compound, source, conventional cell volume [Å³]
"K6MgO4 (hexagonal, P63mc, Z = 2, single crystal)", experimental, 408.8
"CuV2S4 (cubic spinel, Fd-3m, Z = 8)", experimental, 941.2
"HoTeClO3 (Pnma, Z = 4, diffraction)", experimental, 460.4
"FeBe2 (MgZn2 type, P63/mmc, 12 atoms per cell, 68 at% Be)", experimental, 105.4
"Cs2K4Fe2O5 (C2/m, Z = 2, diffraction)", experimental, 563.3
"Ta4Ni2C (Fd-3m, Z = 16, powder)", experimental, 1565
"Fe3H4S4O18 (P21/c, 58 atoms per cell, diffraction)", experimental, 616.7
"WOCl4 (I4, 12 atoms per cell)", experimental, 286.9